According to r²SCAN+rVV10, La₆Sn₂AsSe₃ (#12) has a Drude plasma frequency of 2.48 eV, an RMS Fermi velocity of 5.26 ×10⁵ m/s, a ρλ of 43.2 ×10⁻¹⁶ Ω m², a smallest intraband plasma frequency of 2.23 eV, a maximum plasma frequency of 2.65 eV and an electrical resistivity times electron mean free path (ρ·λ) for transport along the best axis of 36.9 ×10⁻¹⁶ Ω m².

At the DFT (r2SCAN) level, Ba₂PdIn₃ (#8) shows an average Bader charge of Ba of 1.20 e, an average Bader charge of Pd of -1.03 e and an average Bader charge of In of -0.46 e.

According to hybrid DFT (HSE06), YNiIO₆ (#149) has a calculated bandgap energy of 3.90 eV.

According to DFT (r2SCAN), Ag₃AlGa₂S₆ (#157) has a calculated bandgap energy of 1.47 eV.

According to DFT (r2SCAN), MgGa₂Se₂Te₂ (#5) has a lattice constant a of 8.369 Å, a cell length b of 11.22 Å, a c-axis length of 5.942 Å, a mass density of 4.700 g/cm^3, a mean NN distance of 2.513 Å and a conventional unit cell angle β of 133.1 deg.

At the PBEsol+DMFT level, Hf₄TiS₆Se₄ (#156) shows a maximum long-time d-shell magnetic moment in the paramagnetic phase of 0.021 μ_B and a largest unscreened (instantaneous) d-shell local moment of 1.432 μ_B.

At the hybrid DFT (HSE06) level, Si substituting for In complexed with the Ga vacancy in CuAu-I ordered In₀.₅Ga₀.₅As (#115) (alloy in an ordered configuration) (remark: Si_In–v_Ga can rearrange into a lower defect; v_Ga can rearrange into a lower defect) shows an E_bind for Fermi level in the middle of the gap (energy cost of separating the pair) of 0.64 eV and an E_bind for Fermi level at the conduction band minimum (energy cost of separating the pair) of 0.84 eV.

At the DFT-PBEsol level, NiTi₃S₆ (#160) shows a V/N of 17.2 A^3/atom. Experiment gives NiTi3S6 (R-3) a volume of 16.95 Å³/atom (diffraction).